1. Cs₂Bi₂PuS₆ (C2/m): r2SCAN+rVV10 shifted to the HSE06 gap refractive index along c* at a wavelength of 589 nm 2.47, refractive index at 589 nm for light polarized along b 2.86, refractive index n along [100] at λ = 589 nm 2.86
2. Tl₂Cu₃Br₈ (C2/m): r2SCAN+U+rVV10 interband part of Im ε(ω) at a photon energy of 3 eV 1.1, interband part of Im ε(ω) at a photon energy of 5 eV 2.9
3. AgGaTeSe (I2₁2₁2₁): HSE06 + spin-orbit coupling intrinsic a-axis conductivity normalised by the relaxation time τ at 600 K 2.9e-05 ×10¹⁸ per Ω m s, intrinsic a-axis conductivity normalised by the relaxation time τ at 900 K 0.0027 ×10¹⁸ per Ω m s, intrinsic b-axis conductivity per unit relaxation time (σ_b/τ) at T = 600 K 2.6e-05 ×10¹⁸ per Ω m s, intrinsic b-axis conductivity per unit relaxation time (σ_b/τ) at T = 900 K 0.0024 ×10¹⁸ per Ω m s, relaxation-time-normalized electrical conductivity of the undoped crystal parallel to the c axis at 600 K 3e-05 ×10¹⁸ per Ω m s, relaxation-time-normalized electrical conductivity of the undoped crystal parallel to the c axis at 900 K 0.0028 ×10¹⁸ per Ω m s
4. 2D heterostructure PdS₂/SnSe₂: r2SCAN+rVV10 interface binding energy 14.16 meV/Å^2, interface spacing 3.314 Å, interfacial dipole -0.01 eV
5. MgMnRu2 (R-3m), +3% biaxial strain in the (0001) plane, other dimensions held: DFT (PBEsol) mean nearest-neighbor separation 2.570 Å, shortest bond length from Mg to its first coordination sphere 2.606 Å, d_max from Mg to its first coordination shell 2.651 Å
6. Ag₄Zn₂Si₂SeSTe₆ (P1), in the Ag₄Cd₂Si₂SeSTe₆ lattice: hybrid DFT (HSE06) computed band gap 0.72 eV
7. SmYS2I2 (Pmm2): hybrid DFT (HSE06) (remark: 4f levels left out) computed band gap 3.49 eV
8. Ru₂RhGa₃ (P4/mmm): DFT (r2SCAN) EFG V_zz (Ru) 0.85 ×10²¹ V/m², EFG asymmetry parameter η at the Ru site 0.00, modulus of the ruthenium nuclear quadrupole coupling e²Qq/h 9.47 MHz, highest NQR transition frequency for Ru 2.84 MHz, EFG V_zz (Rh) -1.27 ×10²¹ V/m², EFG asymmetry parameter η at the Rh site 0.00
9. wurtzite cadmium oxide, initially wurtzite: WC volume 16.1 Å3/atom [observed: CdO (Fm-3m): volume = 12.95 Å³/atom (diffraction)]
10. Nb2V3Ru (R-3m): DFT (r2SCAN) average interband ε₂ between 800 and 2500 nm 43
11. Ba₃N₂ (barium nitride) (P-3m1): r2SCAN+rVV10 interband part of Im ε(ω) at a photon energy of 3 eV 5.0, interband part of Im ε(ω) at a photon energy of 5 eV 2.8
12. (11-20) Au₆SnGe₃Si₆P₁₂ surface (R3m): DFT (r2SCAN) surface energy per unit area 0.85 J/m2